First-principles data

Crystal  Symmetry  System  experiment  Method  Remark  Result
Ta4Nb2W3  P-3m1  -  -  r2SCAN  -  unscreened plasma energy of free electrons 6.95 eV; least unscreened plasma energy over polarisations 6.42 eV; lowest plasmon 23.27 eV; sunlight absorbed by an opaque piece 34 %; daylight through a 10 nm film 22 %; width of hyperbolic range 0.00 eV
Yb3Ni  Pnma  -  -  r2SCAN  -  states at the Fermi level per eV per atom of its element (Yb 5d) 0.39; states at the Fermi level per eV per atom of its element (Yb 4f) 0.62; states at the Fermi level per eV per atom of its element (Ni 3d) 0.26
AgInTe2 (silver indium telluride)  Pna2_1  -  -  r²SCAN+rVV10  -  band centre from the valence band top (filled shells, Te 5s) -11.22 eV; electrons per atom (filled shells, Te 5p) 4.5; band centre from the valence band top (filled shells, Te 5p) -2.61 eV
Ba2Pd2Ga  Immm  -  -  r2SCAN  -  field gradient Vzz (Ba) -10.8 ×10²¹ V/m²; field gradient's asymmetry (Ba) 0.31; quadrupole coupling size (Ba) 61.4 MHz; highest NQR line (Ba) 31.2 MHz; field gradient Vzz (Pd) 7.67 ×10²¹ V/m²; field gradient's asymmetry (Pd) 0.86
ZrPtGa2  Cmcm  -  -  r2SCAN  -  interband ε2 (0.5 eV) 18; interband ε2 (0.75 eV) 17; interband ε2 (1 eV) 19; interband ε2 (1.25 eV) 24; interband ε2 (1.5 eV) 33; interband ε2 (2 eV) 20
ScZrMoO6  P4_2nm  (110)-oriented surface, O-terminated, with 2 O beneath  -  r²SCAN+U  -  filled surface states above valence top 0.51 eV; tensile surface stress averaged over directions 1.0 N/m
SrY2S4  Pnma  holes  -  HSE06+SOC  -  highest power factor over relaxation time (300 K) 4.9 ×10¹⁰ W/(m K² s); highest power factor over relaxation time (600 K) 13 ×10¹⁰ W/(m K² s); highest power factor over relaxation time (900 K) 21 ×10¹⁰ W/(m K² s)
MnInGaS4  R3m  absolute temperature 600 K  -  r²SCAN+rVV10  metallic, and in good metals electrons carry most of the heat; the lattice part leaves out scattering by electrons, so may be too high  lattice thermal conductivity within one 100 nm grain (a) 2.3 W/(m K); lattice thermal conductivity within one 100 nm grain (b) 2.3 W/(m K); lattice thermal conductivity within one 100 nm grain (c) 0.51 W/(m K)
La3Ni2B2N3  I4/mmm  neutral boron vacancy defect (Vac_B), in the boron-rich limit  -  r2SCAN  -  unrelaxed formation energy 2.71 eV; change of net moment 0.0 μB
LaPdAl  P-6m2  -  -  MACE-MPA-0 (machine-learned potential)  -  shear modulus (Hill average) 15.61 GPa; Young's modulus (Hill average) 43.29 GPa; elastic constant C11 91.37 GPa; elastic constant C12 75.37 GPa; elastic constant C13 51.94 GPa; elastic constant C33 63.67 GPa
Ba5Sr4In4  Cm  -  -  r2SCAN  -  density 4.34 g/cm³
Sc7Ag2Te2  Imm2  -  -  r2SCAN  -  magnetisation 0.11 T; spin polarisation at Fermi level 16 %
Y2Ge  Cmcm  -  -  r2SCAN  -  wavelength (dip in reflectance) 740 nm; reflectance (dip in reflectance) 42 %
Tl6SeI4 (thallium selenoiodide)  P4/mnc  -  -  r²SCAN+rVV10  -  band centre from the valence band top (filled shells, I 5p) -2.03 eV
VOBr2 (vanadyl dibromide)  Immm  -  -  HSE06  -  calculated least direct gap 1.10 eV
Y2CuAuAl6  P4mm  -  -  r2SCAN  -  colour CIELAB (L*) 81; colour CIELAB (a*) 0.00; colour CIELAB (b*) 2; colour CIELAB (C*) 2
anatase titania  -  niobium–magnesium defect pair (Nb_Ti–Mg_Ti)  -  HSE06  the host may rearrange around Mg_Ti–Nb_Ti(+2); the host may rearrange around Mg_Ti(+2)  binding energy (positive if they attract) (Fermi level at the host's own trapped hole's level) -0.05 eV
ZrNi5Al2  I4/mmm  -  -  r2SCAN  -  resistivity times mean free path along worst axis 31.1 ×10⁻¹⁶ Ω m²
Sc5SeS5  C2/m  (100)-oriented surface, thickness t = 16.4 Å  -  r2SCAN  -  work function 3.4 eV
C10H9N3  P-1  -  volume 10.40 Å³/atom (200 K, diffraction)  r²SCAN+rVV10  -  volume 10 Å³ per atom
HfCrSi2  Pbam  -  -  r2SCAN  -  states at the Fermi level 0.41 per eV per atom
Rb6Sn3Cl14  P3  -  -  r²SCAN+rVV10  -  formation energy -1.8 eV per atom
Ba2Ti3MnAs4O2  Fmmm  -  -  PET-OMat-S (machine-learned potential)  -  volume 20 Å³ per atom
SrGe in contact with SiGe(110)  -  -  -  r2SCAN  -  interface energy 0.619 J/m²